Na2YBiTeSe3 in Pm; PBEsol; transverse speed of sound in a polycrystal 2.009 km/s; elastic Debye temperature 220.9 K
CoPd2 in Immm, +2.25% biaxial strain in (001), no Poisson relaxation; PBEsol; mean distance to the nearest neighbour 2.648 Å; shortest distance from Co to its first shell of neighbours 2.681 Å; longest distance from Co to its first shell of neighbours 2.740 Å
Mg15Al in P-6m2; r²SCAN; reflectance (450 nm) 91 %; reflectance (550 nm) 91 %; reflectance (633 nm) 90 %; reflectance (650 nm) 91 %
tantalum arsenide (TaAs) in I41md, ε_[001] = +0.5%, uniaxial; SevenNet-0+D3(BJ) (machine-learned potential) (remark: without LO-TO splitting); top optical phonon 227 cm-1; vs experimental value: unstrained TaAs (non-centrosymmetric body-centred tetragonal, I41md): highest zone-centre phonon = 260.9 cm⁻¹ (single crystal, 300 K, polarized Raman scattering)
Sr2CeThP4 in P2/m; r2SCAN+rVV10; mean Bader basin volume (Sr) 19.4 Å³; mean Bader basin volume (Ce) 20.1 Å³; mean Bader basin volume (Th) 22.4 Å³; mean Bader basin volume (P) 33.6 Å³
CaY2F8 in C2/m; r²SCAN; electron mass (at 23° from [101]) 0.99 m_e; electron mass (at 4° from [10−1]) 1.1 m_e; electron mass (along b) 1.3 m_e
Ca2NiRhO6 in C2/m; HSE06; calculated band gap 1.01 eV
K2TaNbO6 in R3m; r²SCAN; bulk modulus 146 GPa
K3MoF6 in Fm-3m; the RPA on the spins' coupling (on r2SCAN+U's orbitals) (remark: too small to rank the orders); lead of parallel spins by the RPA 0.0 meV per magnetic atom
NiPd in R-3m; r2SCAN+SOC; spin magnetisation 0.50 T
Cs2CoU3O12 in R-3m; r2SCAN+U; energy above hull 65 meV/atom; density 6.64 g/cm³
mitrofanovite Pt3Te4 in R-3m; r2SCAN+rVV10; calculated band gap with spin-orbit coupling 0.00 eV; vs experimental value: band gap = 0 eV (trigonal layered mitrofanovite, metallic, no gap)
Ti6IrAl in Amm2; r²SCAN; net moment 0.00 μB/atom
NaYSeTe in I212121, (001) in-plane biaxial strain of -1.6%; PBEsol (remark: doubtful: it relaxed to a cell whose proportions differ from the given one's by over 8%); lowest optical phonon at the zone centre (negative if imaginary) 47.39 cm⁻¹; mean electronic relative permittivity 6.063; long-wavelength refractive index (mean over directions) 2.462
Ca2Pd in I4/mmm; r²SCAN; mean Fermi velocity 5.205 10⁵ m/s; Drude plasma energy (mean over directions) 4.157 eV; Drude plasma energy (in the basal plane) 3.942 eV; Drude plasma energy (along c) 4.557 eV; resistivity times mean free path, ρλ (mean over directions) 19.16 10⁻¹⁶ Ω m²; resistivity times mean free path, ρλ (in the basal plane) 20.50 10⁻¹⁶ Ω m²
tetragonal triiron boride in I-4; PBEsol+DMFT at 600 K with a fixed double counting, paramagnetic; paramagnet's gap by DMFT 0.0 eV; mass enhancement by DMFT 2.49; electronic heat capacity coefficient γ by DMFT, per formula unit 47.1 mJ/(mol K²); largest instantaneous local moment along one axis by DMFT 2.13 μB; paramagnet's largest lasting local moment along one axis by DMFT 1.19 μB